Simulation summary

## V3Mn2Co (space group P4/mmm), (110) surface, 8.1 Å film
DFT (PBEsol) results
workfunction: 4.78 eV

## trigonal RbCdAsCl6 (space group P312, no. 149)
r2SCAN+rVV10 shifted to the HSE06 gap results
direct absorption onset at α = 1 μm⁻¹: 4.50 eV
calculated absorption threshold measured from the band-gap energy: 0.03 eV
direct absorption onset at α = 10 μm⁻¹: 4.56 eV
α_direct at λ = 589 nm: 0.00 per μm
ideal solar cell efficiency η (thickness L = 0.5 μm, direct absorption): 0.0 %

## tetragonal Zn2SSe (space group P-4m2, no. 115), external pressure of 4.5 GPa
hybrid DFT (HSE06) results
lowest zone-centre optic mode frequency (negative when imaginary): 59.98 cm⁻¹

## cubic ZnSc2S4 (space group Fd-3m, no. 227), p-type conduction
HSE06 with spin–orbit coupling results
maximum PF/τ at room temperature: 10 ×10¹⁰ W/(m K² s)
maximum PF/τ at 600 K: 31 ×10¹⁰ W/(m K² s)
maximum PF/τ at 900 K: 55 ×10¹⁰ W/(m K² s)

## cubic MgRh2Zn (space group Fm-3m, no. 225), with the lattice vectors of MgRh2Si
hybrid DFT (HSE06) results
calculated electronic band gap: 0.00 eV

## Mg5AuIn2 (space group Pbam)
DFT (r2SCAN) results
plasma energy: 5.82 eV
root-mean-square Fermi velocity: 9.09 ×10⁵ m/s
interconnect figure of merit ρλ: 14.0 ×10⁻¹⁶ Ω m²
ħω_p,min: 5.46 eV
ωp,max: 6.21 eV
ρλ along the most favorable axis: 12.8 ×10⁻¹⁶ Ω m²

## orthorhombic Sc3PbS (space group Cmcm, no. 63)
r2SCAN with the coupling to phonons results
electronic specific heat coefficient γ calculated with r2SCAN: 15.03 mJ/(mol K²)

## MnW6O12 (space group R-3)
r2SCANh results
calculated direct band gap: 1.98 eV
calculated Eg (with SOC): 1.89 eV
crystallographic density Dx: 9.77 g cm⁻³

## Mn4Se2S3 (space group C2/m)
DFT (r2SCAN) results
DOS at EF: 0.30 per eV per atom

## monoclinic Ba2Mg2Pd (space group C2/c, no. 15)
DFT (r2SCAN) results
EFG tensor eigenvalue Vzz for Ba: -5.28 ×10²¹ V/m²
asymmetry parameter of the electric field gradient at Ba: 0.99
size of the Ba NMR quadrupolar coupling CQ: 30.1 MHz
Ba NQR frequency ν_NQR (highest line): 17.4 MHz
EFG tensor eigenvalue Vzz for Mg: 1.09 ×10²¹ V/m²
asymmetry parameter of the electric field gradient at Mg: 0.67

## orthorhombic MoNiAg2Al6 (space group Amm2, no. 38), uniaxial ε_[100] = -3%, ε⊥ = 0
vdW-DF-cx results
mean density of states in a window of roughly ±0.2 eV centred on EF: 0.336 states/eV per atom

## Tl2SrBe2F8 (space group C2)
r2SCAN+rVV10 shifted to the HSE06 gap results
long-wavelength refractive index: 1.68
clamped-ion dielectric permittivity ε(∞): 2.81
refractive index at 589 nm: 1.70
optical birefringence (λ → ∞): 0.029
birefringence Δn at 589 nm: 0.036
Abbe number: 37

## tetragonal MoPd4 (space group I4/m, no. 87)
DFT (r2SCAN) results
(1/ρ)(dρ/dT) at room temperature: 0.36 % per K
77 K resistivity: 3.8 μΩ·cm
resistivity of a 8 nm nanowire along the most favorable of the three axes at room temperature: 39 μΩ·cm
current-weighted electron mean free path at room temperature: 5.2 nm
Drude scattering time τ at room temperature: 11 fs
electronic thermal conductivity LσT at room temperature (Wiedemann–Franz): 29 W/(m·K)

## Sr3CaAu (space group Cm)
DFT (r2SCAN) results
Bader partial charge averaged over Sr sites: 0.65 e
Bader partial charge averaged over Ca sites: 0.51 e
Bader partial charge averaged over Au sites: -2.46 e

## Ti5Co4Zn (space group P4/mmm)
DFT (r2SCAN) results
average Bader volume of Ti: 10.3 Å3
average Bader volume of Co: 17.0 Å3
average Bader volume of Zn: 18.0 Å3

## zinc-blende CdS
DFT (r2SCAN) results
remark: without LO-TO splitting
maximum zone-center phonon frequency (no LO-TO splitting): 230 cm⁻¹
expt.: CdS (F-43m): highest zone-centre phonon = 246 cm⁻¹ (film, 4.1 nm, 100 K, in situ resonant Raman)